First-principles data

r²SCAN shifted to the HSE06 gap gives cadmium disulfate (CdS2O7) [P21/c] an E_onset (direct absorption, α = 1/μm) of 7.19 eV, a calculated energy difference ΔE (absorption onset minus band gap) of 0.87 eV, an E_onset (direct absorption, α = 10/μm) of 7.81 eV, an α_dir(589 nm) of 0.00 per μm and a limiting efficiency of a 0.5-micrometre-thick solar cell based on the direct absorption spectrum of 0.0 %.
r²SCAN shifted to the HSE06 gap gives ZrCuSiAs-type LaZnAsO a static index of refraction (electronic only) of 2.94, a clamped-ion dielectric permittivity ε(∞) of 8.64, an index of refraction n for 589 nm light of 3.27, a Δn(λ → ∞) of 0.182, a Δn(589 nm) of 0.303 and an E_onset (direct absorption, α = 1/μm) of 2.53 eV.
r²SCAN+U shifted to the HSE06 gap predicts that Mn15CrO32 [C2/m] has a static index of refraction (electronic only) of 2.40, a clamped-ion dielectric permittivity ε(∞) of 5.78, an index of refraction n for 589 nm light of 2.55, a Δn(λ → ∞) of 0.014, a Δn(589 nm) of 0.022 and an E_onset (direct absorption, α = 1/μm) of 2.68 eV.
r²SCAN gives Li7N2Br [Cmmm] an abs(C_Q) for Br of 38.8 MHz and a maximum bromine nuclear quadrupole resonance (NQR) frequency of 19.5 MHz.
r²SCAN+U gives YFeTeO6 [P-31c] a distance to the convex hull of 0.0 meV atom⁻¹, a mass density of 5.46 g/cm3 and an E_form (SOC) of -2.191 eV/atom.
revTPSS predicts that rock-salt potassium iodide has a v_L of 2.43 km s⁻¹, a speed of sound (shear) of 1.37 km s⁻¹ and a Θ_D of 123 K. When KI (Fm-3m) is measured, the longitudinal speed of sound is 2.623 km/s, the transverse speed of sound is 1.382 km/s (rock salt, single crystal, 295 K, Hill average of single-crystal constants, ultrasonic pulse) and the Debye temperature is 132 K (cubic).
HSE gives MgRh2SnO6 [R3] a calculated bandgap energy of 3.05 eV.
SevenNet-0 (machine-learned potential) predicts that LaNiSnSi [Cmcm] (+3.6% shear, axes [100] and [010]) has a strain energy per atom of 1.340 meV atom⁻¹ and a shear stress σ_s of 0.602 GPa.